Computed values

Formula; Space group; Case; Method; Atomic volume [Å³/atom]; expt.
monoclinic La8Sb3As2S3; C2/m; -; MACE-MPA-0 (machine-learned potential); 30.2; -
tetragonal MgNiPd6; P4/mmm; -; r²SCAN; 14.6; -
tetragonal PbZnTe2; I-42d; -; GGA-PBEsol; 35.7; -
chalcopyrite AgGaS2; I-42d; -; MS2; 21.5; volume 21.30 Å³/atom (diffraction)
hexagonal Mn4AgC2As; P-6m2; -; GGA-PBEsol; 11.2; -
trigonal Ce2PbAt2; P-3m1; -; r²SCAN+rVV10; 41.1; -
cubic TiRuRhAl; F-43m; -; r²SCAN; 13.8; -
trigonal Ni8AuCuSn2; P3m1; -; HSE06; 12.6; -
monoclinic Y2Mn2Si2C; C2/m; -; r²SCAN; 16.5; -
rhombohedral Li2PbSnBr6; R3; -; r²SCAN+rVV10; 28.5; -
orthorhombic Nb2CS; Pmmn; spin polarization neglected; r²SCAN; 14.2; -
tetragonal RbLiSnSb2; I-4m2; -; r²SCAN+rVV10; 31.4; -
orthorhombic BaPtP2O7; Pnma; -; r²SCAN; 14.8; -
tetragonal beryllium monoxide (BeO); P4_2/mnm; [001] axis strained uniaxially by +1%; r²SCAN-L; 7.2; unstrained BeO (P42/mnm): volume 6.97 Å³/atom (diffraction)
WCu5; P-62m; -; LDA; 11.8; -
rhombohedral Sc4Co2Pd; R-3m; -; r²SCAN; 17.8; -
IrGeP; Pmn21; -; r²SCAN; 15.9; -
hexagonal cadmium(II) selenide (CdSe); P6_3/mmc; -; LDA; 21.8; CdSe (P63mc): volume 28.05 Å³/atom (diffraction)
monoclinic CdZn2Sn3N6; C2; -; r²SCAN+rVV10; 14.1; -
magnesium monoxide (MgO); -; -; optPBE-vdW; 9.6; volume 9.35 Å³/atom (300 K, diffraction)
tetragonal Pt9Sn2Sb; P4/mmm; -; r²SCAN; 16.4; -
tetragonal Fr2EuCl4; I4/mmm; -; r²SCAN+rVV10; 38.7; -
tetragonal BaCu2O2; I4_1/amd; -; r²SCAN; 16.5; volume 16.48 Å³/atom (diffraction)
tetragonal Fe2MnGa; I4/mmm; -; r²SCAN; 13.1; -
monoclinic Li4CoFeS4; Cm; -; r²SCAN; 16.1; -
Mg2NiGa8; P4/mmm; -; r²SCAN; 16.8; -
BaRhZn2Ge; P4/mmm; -; r²SCAN; 22.6; -
YAgO2; P21/c; -; r²SCAN; 14.5; -
cubic SrCaRuH6; F-43m; -; PET-MAD-S 1.6+D3(BJ) (machine-learned potential); 11.0; -
tetragonal K5HBr4; I4/mmm; -; r²SCAN+rVV10; 33.4; -
TiVCSi; Pmm2; -; HSE06; 12.4; -
cubic Ag7Tl; Fm-3m; -; r²SCAN+rVV10; 17.8; -